Calculated properties

ordered GaSe0.5S0.5 (P-3m1), two-dimensional crystal, thickness of 3 layers by MACE-MPA-0+D3(BJ) (machine-learned potential) -> cleaving energy 0.34 J/m^2
wurtzite ZnSe (P63mc) by Stillinger-Weber (force field) -> V/N 22.8 Å³/atom [observed: volume = 22.39 Å³/atom (diffraction)]
AlB2-type TiB2 (P6/mmm) by DFT-PBEsol -> out-of-plane (c-axis) ρλ product 27.87 10⁻¹⁶ Ω m²
MgZrSb2O8 (P2) by DFT (r2SCAN) -> V/N 11.6 Å³/atom
RuBe3 (Fm-3m) by DFT (r2SCAN) -> formation energy -0.22 eV atom⁻¹
CoMnSi (P4/nmm) by DFT (r2SCAN) -> formation energy -0.38 eV atom⁻¹
CdI2-type GeI2 by vdW-DF-cx -> ρ_calc 5.19 g/cm^3, formation energy with respect to competing phases -130 meV/atom
Sc2Zr4Ru3Pd3 (P-3m1) by DFT (r2SCAN) -> minimum plasma energy over polarizations 4.14 eV, average interband ε2 from 800 to 2500 nm 32.1
PaO5I (P2_1) by hybrid DFT (HSE06) -> calculated Eg 4.24 eV
CsMgNpSe2S (Cmcm) by DFT (r2SCAN) -> ρ_calc 5.08 g/cm^3, crystal binding energy relative to isolated atoms 4.22 eV atom⁻¹
V5Rb3O14 (P31m) by r2SCAN+rVV10 -> wavenumber of the softest optical phonon 59 cm^-1, highest Γ-point phonon frequency including LO–TO splitting 1054 cm^-1, frequency ω for in-phase motion of rubidium and its periodic copies 91 cm^-1
AgMgF3 (R-3c) by DFT (r2SCAN) -> V/N 11.9 Å³/atom
BaSbO3 (R-3) by DFT (r2SCAN) -> electronic part of the relative permittivity (εel) 5.97, min ω_opt(Γ) 17 cm^-1, highest Γ-point phonon frequency including LO–TO splitting 606 cm^-1, average polar-mode frequency ⟨ω⟩ 128 cm^-1
pyrite-type SiP2, spin-unpolarized by DFT (r2SCAN) -> ρ_calc 3.19 g/cm^3, crystal binding energy relative to isolated atoms 3.96 eV atom⁻¹, density of states at the Fermi energy 0.12 per eV per atom
OsLuC (P4/mmm) by r2SCAN+rVV10, from the Fermi surface -> mean free-carrier plasma frequency ωpl 6.39 eV
TcMnBr6 (R-3) by r2SCAN+U -> ρ_calc 4.84 g/cm^3, formation energy with respect to competing phases 62 meV/atom
CrSiO3 (Pnma) by r2SCAN+U -> calculated Eg 3.04 eV
CuAgO2 (P2_1/c) by DFT (r2SCAN) -> calculated min. direct gap 0.43 eV
PtNa2Ge (P6_3/mmc) by r2SCAN+rVV10 -> formation energy -0.37 eV atom⁻¹
H–Si(NH)–O–Si(O)–OH dimer configuration (ε = +2%) by VASP (PBE, initial state) -> N 1s BE shift -0.85 eV, Si 2p binding energy shift of the right atom 0.84 eV
LiTlSe2 (I-42d) by hybrid DFT (HSE06) -> calculated min. direct gap 1.64 eV
Heusler AlNi2Zr by EAM (force field) -> V/N 14.8 Å³/atom
Pu3Ru (Pnma) by DFT-PBE -> formation energy 0.01 eV atom⁻¹
Pb2BaS3 (P-3m1) by r2SCAN+rVV10 -> heavier-carrier mean m* 0.50 m₀
ZrSiS4 (C2/m) by vdW-DF-cx -> formation energy -1.09 eV atom⁻¹
AuIn2Cl3 (P-3m1) by hybrid DFT (HSE06) -> calculated direct band gap 1.989 eV
NaSbO3 (Fd-3m) by DFT (r2SCAN) -> V/N 13.5 Å³/atom [observed: volume = 13.27 Å³/atom (diffraction)]
hexagonal CuCsCl3 (P6_122) by r2SCAN+rVV10 -> largest site-resolved magnetic moment 0.58 μ_B, saturation magnetization 0.00 T, ferromagnetic stabilization energy relative to the lowest competing magnetic order -2.4 meV per magnetic atom [observed: ordered moment = 0.58 μB (hexagonal, for Cu, 4.2 K)]
CdCs2O2 (I4/mmm) by DFT-PBE -> formation energy -1.08 eV atom⁻¹
SnGa2InAu2(100) slab (Fmm2) by r2SCAN+rVV10 -> E_surf 0.63 J/m^2
KNaCaSn (P-3m1) by hybrid DFT (HSE06) -> calculated min. direct gap 0.26 eV
Ir2Be2B (P4/nmm) by DFT (r2SCAN) -> ρ_calc 13.44 g/cm^3, crystal binding energy relative to isolated atoms 6.02 eV atom⁻¹, density of states at the Fermi energy 0.383 per eV per atom